Simulation summary

r2SCAN, harmonic predicts that ScWTcOs [F-43m] has a ratio of the lowest phonon gap's upper edge to its lower (1 if there is no gap) by r2SCAN of 1.1, a zero-point energy by r2SCAN of 36.3 meV per atom and a vibrational entropy at 298 K by r2SCAN of 117.2 J/(mol K). When BaTe (Fm-3m) is measured, the standard entropy is 99.6 J/(mol K) (298 K). DFT (LDA) gives rock-salt BaTe [Fm-3m] a mean linear thermal expansion coefficient at 300 K of 13.39 10⁻⁶/K, a mean Grüneisen parameter at 300 K of 1.419, a heat capacity at constant pressure at 300 K of 50.00 J/(mol K) and an entropy at 298.15 K of 98.14 J/(mol K). PET-OMAD-S (machine-learned potential) predicts that defect chalcopyrite ZnAl<sub>2</sub>Te<sub>4</sub> has a mean linear thermal expansion coefficient at 300 K of 9.408 10⁻⁶/K, a mean Grüneisen parameter at 300 K of 0.703, a heat capacity at constant pressure at 300 K of 164.99 J/(mol K) and an entropy at 298.15 K of 273.49 J/(mol K). a learned potential, harmonic, at constant volume, on a structure that the potential relaxed and DFT didn't gives Mg<sub>10</sub>O<sub>10</sub>S [P2, #3] a harmonic heat capacity at 298 K by a learned potential of 382 J/(mol K). PBEsol, quasi-harmonic to first order, at constant pressure, with the electrons' part, if any gives Pa<sub>3</sub>P<sub>4</sub> [I-43d, #220] a heat capacity at constant pressure at 300 K by PBEsol of 168.0 J/(mol K). Experimentally, Cu (Fm-3m) has a Grüneisen parameter of 1.96 (derived from expansion, compressibility and heat capacity), a heat capacity of 24.5 J/(mol K) (solid) and a standard entropy of 33 J/(mol K) (cubic). DFT (PBEsol) gives Cu a mean Grüneisen parameter at 300 K of 2.049, a heat capacity at constant pressure at 300 K of 24.17 J/(mol K) and an entropy at 298.15 K of 30.97 J/(mol K). PET-OMAD, quasi-harmonic to first order, at constant pressure (on a structure that the potential relaxed and DFT didn't) predicts that Mg2Pd2In [P4/mbm] has a heat capacity at constant pressure at 300 K by a learned potential of 121.0 J/(mol K). DFT (PBEsol) predicts that Ir3Pd [Pm-3m] has a mean linear thermal expansion coefficient at 300 K of 7.365 10⁻⁶/K, a mean Grüneisen parameter at 300 K of 2.562, a heat capacity at constant pressure at 300 K of 101.52 J/(mol K) and an entropy at 298.15 K of 146.60 J/(mol K). As measured, AuCu3 (Pm-3m) has a linear thermal expansion coefficient of 15.9 10⁻⁶/K (Cu3Au I, ordered, 293 K), a heat capacity of 24.5 J/(mol K) for Cu0.75Au0.25 (298.15 K, isothermal calorimetry) and a standard entropy of 37.15 J/(mol K) for Cu0.75Au0.25 (S(298.15 K) - S(0) from isothermal calorimetry). PET-OMAD-S (machine-learned potential) predicts that auricupride (AuCu<sub>3</sub>) has a mean linear thermal expansion coefficient at 300 K of 17.33 10⁻⁶/K, a mean Grüneisen parameter at 300 K of 2.534, a heat capacity at constant pressure at 300 K of 99.20 J/(mol K) and an entropy at 298.15 K of 145.40 J/(mol K). PBEsol, quasi-harmonic to first order, at constant pressure predicts that Y4H5 [P-42m] has a heat capacity at constant pressure at 300 K by PBEsol of 123.3 J/(mol K). DFT (PBEsol) gives rock-salt YSe [Fm-3m, #225] a mean linear thermal expansion coefficient at 300 K of 12.48 10⁻⁶/K, a mean Grüneisen parameter at 300 K of 1.875, a heat capacity at constant pressure at 300 K of 49.48 J/(mol K) and an entropy at 298.15 K of 75.52 J/(mol K). DFT (PBEsol) gives LaIr<sub>2</sub> [Fd-3m, #227] a lowest optical phonon at the zone centre (negative if imaginary) of 57.34 cm⁻¹, a mean linear thermal expansion coefficient at 300 K of 7.843 10⁻⁶/K, a mean Grüneisen parameter at 300 K of 2.089, a heat capacity at constant pressure at 300 K of 75.33 J/(mol K) and an entropy at 298.15 K of 128.88 J/(mol K).